Calculated properties

1. K2NiF4-type dicalcium silicate: r²SCAN+U ΔSCF, scaled to measurement estimated lowest 4f→5d absorption energy of Ce³⁺ 3.44 eV
2. BaCaH4 (space group P4/nmm): r²SCAN+U ΔSCF, scaled to measurement estimated lowest 4f→5d absorption energy of Ce³⁺ 1.72 eV
3. GdH3Lu2O3 (space group Pnma): PBEsol ΔSCF, scaled to measurement estimated lowest 4f→5d absorption energy of Ce³⁺ 2.52 eV
4. BaCaSiO4 (space group P212121): r²SCAN+U ΔSCF, scaled to measurement estimated lowest 4f→5d absorption energy of Ce³⁺ 3.40 eV
5. O4ScY (space group Cm): r²SCAN+U ΔSCF, scaled to measurement estimated lowest 4f→5d absorption energy of Ce³⁺ 2.69 eV
6. B2LaO6Y (space group P-1): PBEsol ΔSCF, scaled to measurement estimated lowest 4f→5d absorption energy of Ce³⁺ 3.41 eV
7. BN2O4Rb2Y3 (space group R-3m): PBEsol ΔSCF, scaled to measurement estimated lowest 4f→5d absorption energy of Ce³⁺ 2.35 eV